DFT results

We ran r2SCAN on cubic InNbO$_{3}$ (space group Fd$\bar{3}$m) and found that its ΔH$_{f}$ is -2.3 eV atom⁻¹.
When hexagonal KSbZn (space group P6$_{3}$/mmc) is calculated with r2SCAN+rVV10, the hole effective mass in the heaviest direction is 3.73 m_e, the energy separation to the next band at the valence band maximum is 0.00 eV, the smallest vertical gap to the next band up among states near the conduction band edge is 0.00 eV, the smallest separation ΔE$_{min}$ to the next band for near-edge hole states is 0.00 eV, the max(⟨m$_{e}$*⟩, ⟨m$_{h}$*⟩) is 0.34 m_e and the contrast between electron and hole directions is 1.0.
We ran r2SCAN on rhombohedral B$_{2}$BaO$_{6}$Po (space group R$\bar{3}$) and found that its theoretical density is 5.38 g/cc, its signed distance to the hull of all other phases (positive above) is 15 meV per atom and its cohesion energy is 5.70 eV atom⁻¹.
We ran PBEsol+DMFT at 600 K on monoclinic CuF$_{4}$Mn (space group P2$_{1}$) (double counting: following, kelvin: 600) and found that its share of the density of states projected onto magnetic ions at the poorer gap edge in dynamical mean-field theory (0 if there is no gap or a wide band sets it) is 48 %.
Experimentally, CoSbS (Pmn21) has a volume of 17.15 Å³/atom (diffraction). We ran r2SCAN on costibite cobalt antimony sulfide and found that its mean atomic volume is 17 Å³ per atom.
We ran r2SCAN on tetragonal thallium pertechnetate and found that its mean atomic volume is 18 Å³ per atom.
We ran PET-OMat-S+D3(BJ) (machine-learned potential) on a sheet of Sn3MgO4 (space group Amm2) (2 layers) and found that its cleavage energy E$_{cl}$ is 0.4 J m⁻².
We ran PBE on L11 CuPt (space group R$\bar{3}$m) (+4.5% uniaxial strain along [0001], other dimensions held) and found that its Fermi velocity averaged over the Fermi surface is 7.550 10⁵ m/s and its total energy per atom referenced to zero strain is 21.64 meV per atom.
When orthorhombic calcium ferrate(IV) is calculated with r2SCAN (remark: the magnetic order is undecided), the magnetic moment per atom is 0.8 Bohr magnetons per atom.
When cubic Cl$_{3}$PSr$_{3}$ (space group Pm$\bar{3}$m) is calculated with HSE06, on r2SCAN's cells, the pressure derivative of the HSE06 energy gap is -67.6 meV per GPa.
When tetragonal H$_{4}$KLiSr (space group I4mm) is calculated with r2SCAN, the ΔH$_{f}$ is -0.5 eV atom⁻¹.
When 2H-SnS2 (space group P-3m1) (-1% biaxial strain in the (0001) plane) is calculated with LDA, the lowest zone-center optical phonon frequency (negative if imaginary) is 209.3 cm-1.